With r2SCAN+U, we obtain for Tc3SnCu3CaO12 (P21/m, #11) a shear modulus of 99 GPa and a Young's modulus of 258 GPa. Calculations on LiMgGa2AlTe4 (P21/c) with r2SCAN+rVV10 yield a shear modulus of 17 GPa and a Young's modulus of 46 GPa. Calculations on the tantalum tungsten oxide Ta12WO33 (C2, #5) with DFT (r2SCAN) yield a shear modulus of 79.6 GPa, a Young's modulus of 209 GPa, a Poisson ratio of 0.32, a density of 7.53 g/cm³, a hydrostatic bulk modulus of 189 GPa and a universal anisotropy index of 1.3. With DFT (r2SCAN), we obtain for Li2BiTe3 (P-1) a shear modulus of 9 GPa and a Young's modulus of 24 GPa. With DFT (r2SCAN), we obtain for the magnesium cobalt rhodium arsenide Mg2CoRhAs2 (Ibam, #72) a shear modulus of 52.2 GPa, a Young's modulus of 134 GPa, a Poisson ratio of 0.28, a density of 6.15 g/cm³, a hydrostatic bulk modulus of 100 GPa and a universal anisotropy index of 0.11. With DFT (r2SCAN), we obtain for MgZr3Ti (C2/m) a shear modulus of 38.8 GPa, a Young's modulus of 100 GPa, a Poisson ratio of 0.29, a density of 5.25 g/cm³, a hydrostatic bulk modulus of 81.0 GPa and a universal anisotropy index of 0.07. With r2SCAN+U, we obtain for the barium magnesium nickel fluoride BaMgNiF6 (P-31c, #163) a shear modulus of 25.6 GPa, a Young's modulus of 68.4 GPa, a Poisson ratio of 0.34, a density of 4.10 g/cm³, a hydrostatic bulk modulus of 68.9 GPa and a universal anisotropy index of 1.3. Calculations on the strontium vanadium fluoride SrVF5 (P21/c, #14) with r2SCAN+U yield a shear modulus of 30.7 GPa, a Young's modulus of 79.5 GPa, a Poisson ratio of 0.29, a density of 4.14 g/cm³, a hydrostatic bulk modulus of 64.3 GPa and a universal anisotropy index of 0.51. With r2SCAN+rVV10, we obtain for phosphammite (N2H9PO4) a shear modulus of 12.2 GPa, a Young's modulus of 30.8 GPa, a Poisson ratio of 0.26, a density of 1.70 g/cm³, a hydrostatic bulk modulus of 19.3 GPa and a universal anisotropy index of 1.0. When it is measured, the density is 1.619 g/cm³ (monoclinic). Calculations on Hg3Cu6As4S12 (R3, #146) with DFT (r2SCAN) yield a shear modulus of 24.0 GPa, a Young's modulus of 63.7 GPa, a Poisson ratio of 0.33, a density of 5.41 g/cm³, a hydrostatic bulk modulus of 61.2 GPa and a universal anisotropy index of 0.83. As measured, it has a density of 5.5 g/cm³ (aktashite, experimental density). With DFT (r2SCAN), we obtain for Sc4Co3Pt intermetallic (R-3m, #166) a shear modulus of 66.1 GPa, a Young's modulus of 166 GPa, a Poisson ratio of 0.26, a density of 7.09 g/cm³, a hydrostatic bulk modulus of 113 GPa and a universal anisotropy index of 0.00. Calculations on the barium thorium nitride BaThN4 (C2, #5) with DFT (PBEsol) yield a shear modulus of 39 GPa and a Young's modulus of 105 GPa. With r2SCAN+rVV10, we obtain for lead monosulfide (P63mc, #186) a shear modulus of 19.7 GPa, a Young's modulus of 50.3 GPa, a Poisson ratio of 0.28, a density of 7.36 g/cm³, a hydrostatic bulk modulus of 37.3 GPa and a universal anisotropy index of 0.33. In experiments on PbS (Fm-3m), the shear modulus is 27.9 GPa (isotropic average of measured elastic constants), the Young's modulus is 70.2 GPa (300 K, ultrasonic pulse-echo) and the Poisson's ratio is 0.27 (polycrystal). In experiments on PbS (galena, Fm-3m), the density is 7.58 g/cm³ (specific gravity) and the bulk modulus is 62.2 GPa (single crystal, 298 K, from single-crystal elastic constants). Calculations on Au2SiS3 (Cmc21, #36) with r2SCAN+rVV10 yield a shear modulus of 14.3 GPa, a Young's modulus of 36.7 GPa, a Poisson ratio of 0.28, a density of 6.43 g/cm³, a hydrostatic bulk modulus of 22.2 GPa and a universal anisotropy index of 4.3. Calculations on SrNi2Ir (R-3m) with DFT (r2SCAN) yield a shear modulus of 38.5 GPa, a Young's modulus of 102 GPa, a Poisson ratio of 0.32, a density of 8.51 g/cm³, a hydrostatic bulk modulus of 85.2 GPa and a universal anisotropy index of 7.3. Calculations on hexagonal Li2O2 (P63/mmc) with r2SCAN+U+rVV10 yield a shear modulus of 60 GPa and a Young's modulus of 146 GPa. Calculations on HoPt intermetallic (Pnma, #62) with DFT (r2SCAN) yield a shear modulus of 38 GPa and a Young's modulus of 102 GPa. With r2SCAN+rVV10, we obtain for LaPdBi intermetallic (F-43m, #216) a shear modulus of 36.3 GPa, a Young's modulus of 94.7 GPa, a Poisson ratio of 0.30, a density of 9.23 g/cm³, a hydrostatic bulk modulus of 80.0 GPa and a universal anisotropy index of 0.20. Experimentally, it has a Young's modulus of 83 GPa (half-Heusler, polycrystal, spark plasma sintered, PEM). Calculations on ordered SrSe0.2S0.8 (C2/m, #12) with r2SCAN+rVV10 yield a shear modulus of 34.9 GPa, a Young's modulus of 85.7 GPa, a Poisson ratio of 0.23, a density of 3.85 g/cm³, a hydrostatic bulk modulus of 52.6 GPa and a universal anisotropy index of 0.60. Calculations on the calcium zirconium manganese silicide CaZrMn4Si4 (P4/mmm, #123) with DFT (r2SCAN) yield a shear modulus of 83 GPa and a Young's modulus of 205 GPa. Calculations on Ti4NiIr3 intermetallic (I4/mmm, #139) with DFT (r2SCAN) yield a shear modulus of 57.0 GPa, a Young's modulus of 157 GPa, a Poisson ratio of 0.38, a density of 11.8 g/cm³ and a hydrostatic bulk modulus of 215 GPa. With DFT (r2SCAN), we obtain for the potassium uranium oxide K4UO5 (P-1, #2) a shear modulus of 23.9 GPa, a Young's modulus of 60.5 GPa, a Poisson ratio of 0.27, a density of 4.39 g/cm³, a hydrostatic bulk modulus of 43.0 GPa and a universal anisotropy index of 0.60. With r2SCAN+rVV10, we obtain for LaYAu2Bi4 intermetallic (P4mm, #99) a shear modulus of 23.4 GPa, a Young's modulus of 63.1 GPa, a Poisson ratio of 0.35, a density of 11.4 g/cm³, a hydrostatic bulk modulus of 69.0 GPa and a universal anisotropy index of 0.31. Calculations on Pd4GaSn intermetallic (Pnma, #62) with DFT (r2SCAN) yield a shear modulus of 25 GPa and a Young's modulus of 69 GPa. Calculations on ScHfCoNi intermetallic (F-43m, #216) with DFT (r2SCAN) yield a shear modulus of 68.1 GPa, a Young's modulus of 173 GPa, a Poisson ratio of 0.27, a density of 8.97 g/cm³, a hydrostatic bulk modulus of 127 GPa and a universal anisotropy index of 0.01. With DFT (r2SCAN), we obtain for Mg3CdO4 (Pmn21) a shear modulus of 41 GPa and a Young's modulus of 112 GPa. Calculations on TaMgLaCaO6 (Pc, #7) with DFT (r2SCAN) yield a shear modulus of 83.8 GPa, a Young's modulus of 213 GPa, a Poisson ratio of 0.27, a density of 6.47 g/cm³, a hydrostatic bulk modulus of 153 GPa and a universal anisotropy index of 0.08. Calculations on ZrPd2Zn2 intermetallic (C2/m, #12) with DFT (r2SCAN) yield a shear modulus of 30.2 GPa, a Young's modulus of 84.7 GPa, a Poisson ratio of 0.40, a density of 9.21 g/cm³, a hydrostatic bulk modulus of 141 GPa and a universal anisotropy index of 3.6. With DFT (PBEsol), we obtain for Ca2In (Pnma) a shear modulus of 17 GPa and a Young's modulus of 44 GPa. Calculations on the iron cobalt silicide Fe6CoSi (R-3m, #166) with DFT (r2SCAN) yield a shear modulus of 91 GPa and a Young's modulus of 233 GPa. Calculations on γ-titanium monoaluminide (P4/mmm, #123) with DFT (r2SCAN) yield a shear modulus of 77 GPa and a Young's modulus of 189 GPa. Experimentally, TiAl (γ, P4/mmm) has a shear modulus of 75.7 GPa (298 K) and a Young's modulus of 175 GPa. With r2SCAN+U, we obtain for Magnéli phase V5O9 (P-1) a shear modulus of 92 GPa.